## CaPbMgWO6 (P2_1)
r2SCAN+rVV10 results
bulk modulus B: 150 GPa

## ZrPdCuZn (F-43m)
r2SCAN results
elastic stiffness constant C11: 169 GPa
elastic stiffness constant C12: 132 GPa
elastic stiffness constant C44: 20.8 GPa

## P63/mmc MoTe2(0001) on Fm-3m PbSe(100)
r2SCAN+rVV10 with HSE06 band edges results
valence-band edge of MoTe2 above that of PbSe: -0.627 eV

## Y2S3 (Pnma), 600 K
r2SCAN results
third-order force as a percentage of the second-order force for classical thermal displacements: 21
percent 4-phonon contribution to τ⁻¹ of heat-carrying phonons: 10
percentage of κ_lat carried by phonon coherences: 18

## MgCu2Ge (Cmcm)
r2SCAN results
ε_1 at 633 nm: -8.1
ε″(633 nm): 21

## Ba2Ca2BiSbS (I4mm)
r2SCAN+rVV10 results
remark: has imaginary modes
minimum phonon frequency (negative if imaginary): -39 cm⁻¹
maximum phonon wavenumber: 398 cm⁻¹
frequency of the highest longitudinal optical (LO) mode at the Γ point: 398 cm⁻¹

## Ba6SnTe3I2 (C2/m)
r2SCAN+rVV10 results
average atomic basin volume of barium from Bader analysis: 30.9 Å^3
average atomic basin volume of tin from Bader analysis: 64.1 Å^3
average atomic basin volume of tellurium from Bader analysis: 57.1 Å^3
average atomic basin volume of iodine from Bader analysis: 54.5 Å^3

## h-TiAl2
r2SCAN results
maximum phonon wavenumber: 388 cm⁻¹
first moment of the normalized phonon density of states: 264 cm⁻¹
Debye temp. (from avg. phonon frequency): 506 K
max. phononic bandgap width: 0 cm⁻¹
zero-point energy (ZPE): 49.1 meV atom⁻¹
isochoric specific heat capacity (298 K): 0.639 J/g·K

## BaFeCr2O8 (C2/m)
r2SCAN+U results
EFG V_zz (Cr): 2.05 ×10²¹ V/m²
chromium electric field gradient (EFG) asymmetry parameter: 0.03
absolute value of the nuclear quadrupole coupling constant of chromium: 7.43 MHz
highest Cr NQR frequency: 3.71 MHz

## Cu4Zn2SiGeS8 (C2)
sX-LDA results
electron band mass: 0.27 m0

## Rb3Li2VF8 (P-3m1)
r2SCAN+U results
calculated min. direct gap: 1.89 eV

## PdAg2Sn4 (C2/m)
r2SCAN+SOC results
E_form: -0.1 eV/atom

## BaV10S16 (P-1)
r2SCAN results
ratio of bulk to shear moduli (K/G): 1.56
longitudinal acoustic velocity: 5.51 km/s
transverse speed of sound: 3.24 km/s
average sound velocity: 3.59 km/s
T_Debye: 403 K
lower limit of lattice thermal conductivity: 0.95 W/m-K

## delafossite CuAlO2 (R-3m), +1.6% uniaxial strain along [11-20]
HSE06+BSE results
remark: doubtful: the reference from which the result counts may be unsound
binding energy of the lowest zero-momentum exciton: 0.596 eV

## GaAlO3 (R-3)
r2SCAN results
ρ: 5.30 g/cm³
energy relative to competing phases: 13 meV atom⁻¹
cohesive energy: 5.68 eV/atom

## Zr6VTe2 (P-62m)
r2SCAN results
remark: With all its spins parallel, the crystal lies 47 meV per spin above this order in r2SCAN, which is far less than in the model. So its spins don't follow the model, and none of these values can be relied on
mean atomic spin moment of vanadium including its induced spin density: 1.61 μ_B

## Ti6FePd (C2/m)
r2SCAN results
average atomic basin volume of titanium from Bader analysis: 13.7 Å^3
average atomic basin volume of iron from Bader analysis: 18.6 Å^3
average atomic basin volume of palladium from Bader analysis: 23.9 Å^3

## Ni4CuAl3 (P4/mmm)
LDA results
calculated band gap: 0.0 eV

## YN (P63/mmc)
r2SCAN results
average Bader charge of Y: 1.97 e
average Bader charge of N: -1.97 e

## CrBr3 (P6_3/mcm)
r2SCAN+U+rVV10 results
calculated min. direct gap: 2.06 eV
calculated band gap in the presence of spin-orbit coupling: 1.98 eV
measured: CrBr3 (R-3): optical gap = 1.68 eV (4.2 K, optical absorption)

## La2CdCuSi2 (P-6m2)
r2SCAN+D4 results
E_form: -0.6 eV/atom

## BaCa(CO3)2 (P321), O vacancy, 6g site at (0.19, 0.51, 0.64)
HSE06 results
remark: further charges may be stable
(+2/+1) charge transition level above the VBM: 1.78 eV
(+2/+1) charge transition level below the CBM: 4.32 eV
(+1/0) charge transition level above the VBM: 2.44 eV
(+1/0) charge transition level below the CBM: 3.66 eV

## Ag3TiF7 (Cm)
PBEsol results
electron band mass: 0.72 m0

## MgIr2In2 (Immm)
r2SCAN results
average atomic basin volume of magnesium from Bader analysis: 5.7 Å^3
average atomic basin volume of iridium from Bader analysis: 24.7 Å^3
average atomic basin volume of indium from Bader analysis: 17.7 Å^3

## ordered Mg0.5Hg0.5O (C2/c), electrons in the conduction band
r2SCAN + spin-orbit coupling results
maximum S²σ/τ at 300 K for abs(S) ≥ 100 μV/K: 3.8 ×10¹⁰ W/(m K² s)
maximum S²σ/τ at 600 K for abs(S) ≥ 100 μV/K: 20 ×10¹⁰ W/(m K² s)

## LiCoPtS4 (Imma)
r2SCAN shifted to the HSE06 gap results
refractive index in the long-wavelength limit: 3.08
clamped-ion dielectric permittivity ε(∞): 9.48
refractive index at a wavelength of 589 nm: 3.67
long-wavelength Δn: 0.047
birefringence Δn at 589 nm: 0.086
threshold energy for direct absorption of 1 per micrometer: 2.19 eV

## V3Al2 (P4/mbm), at p = 10 GPa
PBEsol results
589 nm reflectivity: 54.62 %
refractive index at a wavelength of 589 nm: 3.835
absorption index k at 589 nm: 3.229
refractive index at a wavelength of 193 nm: 2.116
absorption index k at 193 nm: 1.710

## FeCo3Al2 (P4/mmm)
r2SCAN results
energy released on reaction with solid magnesium: 0.00 eV per Mg atom
first-step magnesium uptake by weight of starting material: 0.0 %

## Hf3ZrO8 (P-1), interstitial Cu
r2SCAN, against HSE06's band edges results
depth of the donor charge transition level from the CBM: 0.92 eV
depth of the defect's deepest level from the nearer band edge: 2.30 eV
acceptor ionisation energy (E_A − E_V): 4.59 eV

## Ba2Ni3 (P-3m1)
r2SCAN+rVV10 results
nearest-neighbour spacing d(Ni–Ni): 2.41 Å
Ba–Ni nearest-neighbor distance: 2.74 Å

## Ga5As3S3 (Pmm2), S vacancy, site multiplicity 1, Wyckoff letter b, coordinates 0, 0.5, 0.8
HSE06 results
(0/-1) charge transition level above the VBM: 1.59 eV
(0/-1) charge transition level below the CBM: 0.12 eV

## SrPt3Ag2 (P6/mmm)
SevenNet-0 (machine-learned potential) results
shear modulus (VRH average): 44.71 GPa
isotropic Young's modulus in the Voigt–Reuss–Hill (VRH) scheme: 120.1 GPa
elastic stiffness coefficient c11: 192.1 GPa
elastic stiffness coefficient c12: 92.89 GPa
elastic stiffness coefficient c13: 88.05 GPa
elastic stiffness coefficient c33: 230.6 GPa